DFT-r2SCAN run on Na10Mn13P12 (P4mm) (remark: the magnetic order is undecided) finished: highest magnetic moment on any atom = 4.13 μB, saturation magnetic polarisation Js = 0.09 T, abs(P(EF)) = 14 %, E(lowest non-FM order) − E(FM) = -488 meV per magnetic atom
DFT-r2SCAN run on AsF5MnSr3 (#160) finished: calculated direct band gap = 1.73 eV
DFT-r2SCAN run on Cs2LiAgCl4 (I-42d) finished: density = 3.71 g/cc, E_compound − E_competing phases = 34 meV per atom, cohesive energy Ec = 3.17 eV atom⁻¹
DFT-r2SCAN run on Br12CaCr3Cs4 (#204) finished: net magnetic moment μ = 0.60 μB/atom
DFT-r2SCAN run on full-Heusler Ru2SnZr finished: density = 10.28 g/cc, cohesive energy Ec = 6.04 eV atom⁻¹, D(EF) = 0.021 per eV per atom
DFT-PBEsol run on cubic BaF2 (#225) (remark: doubtful) finished: calculated E_gap = 6.83 eV [measured: band gap = 11.0 eV (cubic fluorite)]
r²SCAN with independent particles and HSE06's gap run on Ba2H5Ir (#9), gap: HSE06, wavelength: 589, thickness: 500 finished: high-frequency dielectric constant ε∞ in the independent-particle approximation = 6.51
PET-OMAD-S (machine-learned potential) run on Cu2InTi (#225), keeping the TiCu2Al lattice finished: polycrystalline shear modulus in the Voigt-Reuss-Hill approximation = 63.85 GPa, aggregate Young's modulus Y (VRH) = 173.2 GPa, C11 = 235.5 GPa, C12 = 184.1 GPa, C44 = 115.5 GPa, Voigt-Reuss-Hill Poisson ratio ν_VRH = 0.356
DFT-PBEsol run on ordered La3In0.5Ga0.5 (#123) finished: intrinsic resistivity at 300 K = 134.7 μΩ·cm
DFT-PBEsol run on GaNaSe2 (#122) finished: formation enthalpy = -0.83 eV atom⁻¹
PET-OMat-S+D3(BJ) (machine-learned potential) run on Ga3InSe2Te2 (#156) finished: volume = 28.2 Å3/atom
DFT-PBEsol run on AuGeLu (#186), (0001) plane strained biaxially by +3% finished: ρ0λ along c = 105.9 10⁻¹⁶ Ω m², energy difference ΔE with respect to the unstrained lattice = 25.39 meV per atom, mean in-plane stress σ∥ (positive = tensile) = 6.657 GPa
DFT-r2SCAN run on Cs3GaWO6 (P-1) (remark: without LO-TO splitting) finished: highest optical phonon frequency at Γ = 931 cm^-1
PBEsol on HSE06 bands+SOC run on rock-salt SrTe (#225), (110) plane strained biaxially by +2.4% finished: orientation-averaged electron mobility at room temperature = 62.37 cm² V⁻¹ s⁻¹, electron mobility (strain-plane average, 300 K) = 61.28 cm² V⁻¹ s⁻¹, μe,⊥(300 K) along the strain-plane normal = 64.56 cm² V⁻¹ s⁻¹, hole mobility μh at room temperature (averaged over directions) = 55.69 cm² V⁻¹ s⁻¹, μh (strain-plane average, 300 K) = 45.01 cm² V⁻¹ s⁻¹, hole drift mobility perpendicular to the plane of strain (T = 300 K) = 77.06 cm² V⁻¹ s⁻¹
r²SCAN+rVV10 run on As3V5 (#62), without spin polarization finished: formation enthalpy = -0.53 eV atom⁻¹
DFT-PBEsol run on rock-salt InTe, (111) plane strained biaxially by -3% (remark: doubtful) finished: energy difference ΔE with respect to the unstrained lattice = 10.95 meV per atom
DFT-r2SCAN run on BaMg2N2 (#164) finished: density = 4.52 g/cc, E_compound − E_competing phases = 71 meV per atom, cohesive energy Ec = 3.75 eV atom⁻¹
DFT-PBEsol run on AlAsInP (#25), (001) plane strained biaxially by -1.5% finished: a = 4.004 Å, unit-cell parameter b = 4.030 Å, c-axis length = 5.862 Å, density = 4.348 g/cc, mean nearest-neighbour distance = 2.438 Å, minimum first-shell distance around Al = 2.386 Å
TPSS run on rock-salt CTa (#225) finished: volume = 11.2 Å3/atom [measured: volume = 11.04 Å³/atom (diffraction)]
DFT-r2SCAN run on MoO3 (#159) finished: electronic contribution to the dielectric constant from r2SCAN = 4.80 [measured: MoO3 (Pnma): electronic permittivity = 5.31]
DFT-r2SCAN run on CaTiF5 (C2/c) finished: density = 2.91 g/cc, E_compound − E_competing phases = 2 meV per atom, cohesive energy Ec = 5.50 eV atom⁻¹
DFT-HSE06 run on Br2Cl2H2O (#8) finished: calculated direct band gap = 3.50 eV
DFT-r2SCAN run on BK2NaP2 (#72) finished: optical permittivity ε_opt = 7.04, lowest optical phonon frequency at Γ = 84 cm^-1, maximum zone-center phonon frequency with LO-TO splitting = 607 cm^-1
GW (G0W0 from PBE) run on ordered Ga0.5Al0.5N (#156), P3m1 ordering, 17% unlike pairs finished: calculated E_gap = 3.71 eV
DFT-PBEsol run on NaSn (P4/mmm) (remark: without LO-TO splitting) finished: highest optical phonon frequency at Γ = 180 cm^-1
PET-OMAD-S (machine-learned potential) run on LiSe2Y (#166) finished: volume = 22.2 Å3/atom
DFT-PBEsol run on rock-salt BrCs (#225) finished: Voigt-Reuss-Hill Poisson ratio ν_VRH = 0.303, polycrystalline longitudinal sound velocity = 2.309 km s⁻¹, polycrystalline shear wave velocity = 1.229 km s⁻¹, ΘD (elastic) = 113.5 K [measured: BrCs (CsCl type, Pm-3m): Poisson's ratio = 0.263 (single crystal, 286 K, Hill average of single-crystal constants, ultrasonic pulse), longitudinal speed of sound = 2.491 km/s (single crystal, 286 K, Hill average of single-crystal constants, ultrasonic pulse), transverse speed of sound = 1.413 km/s (single crystal, 286 K, Hill average of single-crystal constants, ultrasonic pulse); BrCs (Pm-3m): Debye temperature = 148.8 K (from elastic constants, elastic constants at 4.2 K)]
vdW-DF-cx run on delafossite AlCuO2 (#166) finished: conduction-band effective mass = 0.63 m0
DFT-r2SCAN run on La6Pb2CN (Fm-3m) finished: elastic shear modulus = 41.8 GPa, Young's modulus E = 104 GPa
DFT-r2SCAN run on Mg3Ni4O8 (#166) finished: E_compound − E_competing phases = 7 meV per atom
DFT-r2SCAN run on C4KTl (#164) finished: flat-surface solar absorptance = 61 %, plasmonic FOM (−Re ε/Im ε) at 633 nm = 0.00, optical reflectance for 633 nm light = 37 %, light transmittance τv of a layer of thickness 10 nm under daylight illumination = 44 %, reflectance contrast between polarisations at 633 nm = 24 points, Ep,mid/Ep,max of the three principal plasma energies = 1
DFT-HSE06 run on BeSiO3 (I-42d) finished: calculated E_gap = 7.48 eV